Simulation summary

Task: estimate the HSE06 result for LiBF4 (P31, No. 144).
Answer: calculated smallest valence-to-conduction band separation at the same k-point 10.35 eV

Q: What does r²SCAN+U+rVV10 give for Sr2FeO3 (Immm, No. 71)?
A: The heat of formation is -2.6 eV atom⁻¹.

Q: What does r2SCAN give for CsPt4Ge4 (I4/m)?
A: The cell volume per atom is 21 Å3/atom.

Q: What does HSE06@PBE give for the (11-20) surface of wurtzite SiGe (P63mc) (9.9 Å film, hydrogen-capped)?
A: The E_vac − E_VBM is 5.0 eV.

Q: What does G0W0 with spin-orbit coupling give for RbCl3 (Pnma, No. 62)?
A: The calculated band gap is 5.5 eV.

Task: estimate the r2SCAN result for SrCa2WO6 (P21, No. 4).
Answer: density 5.56 g/cm3, signed distance to the hull of all other phases (positive above) 13 meV atom⁻¹ and cohesion energy 6.15 eV atom⁻¹

Task: estimate the r²SCAN+rVV10 result for Cs3HgCl5 (I4/mcm, No. 140).
Answer: density 4.16 g/cm3, signed distance to the hull of all other phases (positive above) 9 meV atom⁻¹ and cohesion energy 2.94 eV atom⁻¹

Q: What does HSE06 give for Ru2P2O7 (P-31m, No. 162)?
A: The calculated smallest valence-to-conduction band separation at the same k-point is 2.17 eV.

Task: estimate the r²SCAN+rVV10 result for VO2F (Pna21, No. 33).
Answer: density 3.60 g/cm3 and cohesion energy 5.55 eV atom⁻¹

As measured, Cs3Bi (Fm-3m) has a density of 4.92 g/cm³ (β).
Task: estimate the r²SCAN+rVV10 result for Cs3Bi (Fm-3m, No. 225).
Answer: density 5.14 g/cm3, signed distance to the hull of all other phases (positive above) -106 meV atom⁻¹ and cohesion energy 1.75 eV atom⁻¹

Q: What does RPBE+D3 give for a sheet of BaSnF4 (P4/nmm) (2 layers)?
A: The CBM depth below vacuum is 2.0 eV.

Experimentally, NaBiO2 (C2/c) has a volume of 15.60 Å³/atom (diffraction).
Q: What does PBE give for NaBiO2 (C2/c)?
A: The cell volume per atom is 16 Å3/atom.

Task: estimate the an independent-particle absorption spectrum (r²SCAN+rVV10, shifted to HSE06's gap) result for β-K2Te2.
Answer: optical birefringence at 589 nm 1.242, optical constant n at 589 nm 2.48 and calculated absorption onset relative to the band gap 0.03 eV

When unstrained CaS (Fm-3m) is measured, the band gap is 4.4 eV (indirect).
Q: What does PBE+D3 give for rock-salt CaS ((111)-plane biaxial strain: +1.6%, cell clamped out of plane)?
A: The calculated band gap is 2.3 eV.

Q: What does r²SCAN+U give for perovskite HgMnO3?
A: The site magnetic moment (max.) is 2.81 Bohr magnetons, the saturation magnetic polarisation J_s is 0.65 T and the magnetic energy difference ΔE = E_other − E_FM (lowest-energy other order) is 8 meV per magnetic atom.

Task: estimate the r²SCAN+rVV10 result for NaRaAs (P-62m, No. 189).
Answer: density 5.63 g/cm3, signed distance to the hull of all other phases (positive above) -63 meV atom⁻¹ and cohesion energy 2.93 eV atom⁻¹

Q: What does PBE+D3(BJ) give for a sheet of Hg3AsSe3SI (P63mc) (2 layers)?
A: The cleavage energy E_cl is 0.4 J m-2.

Q: What does PBE give for TaTiMoP3 (P3m1, No. 156)?
A: The cell volume per atom is 15 Å3/atom.

Task: estimate the r2SCAN result for Ca2Pd2In (C2/c, No. 15).
Answer: spectral width of the hyperbolic region 0.00 eV, C* 10, CIELAB L* 83, a* value -1, b* (yellowness/blueness) 10 and minimum plasma energy over polarizations 2.50 eV

Q: What does time-dependent r²SCAN give for Ru4Al2SiB2 (P4/mmm, No. 123)?
A: The main EELS peak energy (TDDFT) is 24.7 eV.

Measurements on AlWO4 (C2/m) find a volume of 9.78 Å³/atom (diffraction).
Task: estimate the r²SCAN+rVV10 result for AlWO4 (C2/m, No. 12).
Answer: cell volume per atom 10 Å3/atom

Task: estimate the PBEsol result for Sr4As2O (I4/mmm) (+3% uniaxial strain along [110], other dimensions held) (remark: doubtful).
Answer: ε_∞ (isotropic average) 8.637

In the lab, SiO2 (P3121) shows a volume of 12.58 Å³/atom (diffraction).
Q: What does PBE give for SiO2 (C2)?
A: The cell volume per atom is 13 Å3/atom.

Q: What does r²SCAN give for the neutral OV center in 3C-SiC?
A: The photon energy of the ZPL is 1.457 eV, the HR factor S is 1.96 and the τ_rad is 20.4 ns.

Q: What does PBEsol give for hexagonal InGaO3 (+1.6% uniaxial strain parallel to [0001])?
A: The lowest ω_opt(Γ) (< 0 if imaginary) is 81.82 cm⁻¹, the mean κ_lat (T = 300 K) is 20.73 W/m·K, the c-axis κ_lat at 300 K is 17.71 W/m·K and the lattice thermal conductivity (κ_xx + κ_yy + κ_zz)/3 at 300 K with one isotope per element is 20.82 W/m·K.

Task: estimate the r2SCAN result for MnFe2B4 (Immm, No. 71).
Answer: cell volume per atom 8 Å3/atom

Task: estimate the r2SCAN result for Mg3Ni2AuH3 (Pmmm).
Answer: r2SCAN product of volumetric thermal expansion coefficient and isothermal bulk modulus at 300 K 5.26 MPa/K

Task: estimate the MACE-MPA-0 (machine-learned potential) result for ScPb2BiO6 (Amm2).
Answer: lowest ω_opt(Γ) (< 0 if imaginary) -45.94 cm⁻¹

Q: What does HSE06 give for ScInS3 (C2/m, No. 12)?
A: The calculated smallest valence-to-conduction band separation at the same k-point is 2.14 eV.

Q: What does r²SCAN+D4 give for HgAu2O2 (P41212)?
A: The density is 12.76 g/cm3 and the signed distance to the hull of all other phases (positive above) is 99 meV atom⁻¹.

Q: What does PBE+D3 give for (H3O)Cl5 (Cm, No. 8)?
A: The density is 1.79 g/cm3.

As measured, Cu2GeO4 (I41/amd) has an ordered moment of 0.89 μB (for Cu, roughly, at 2 K, by neutron diffraction, on a powder).
Q: What does r2SCAN give for Cu2GeO4 (C2/m, No. 12)?
A: The site magnetic moment (max.) is 0.57 Bohr magnetons, the saturation magnetic polarisation J_s is 0.00 T and the magnetic energy difference ΔE = E_other − E_FM (lowest-energy other order) is -16.2 meV per magnetic atom.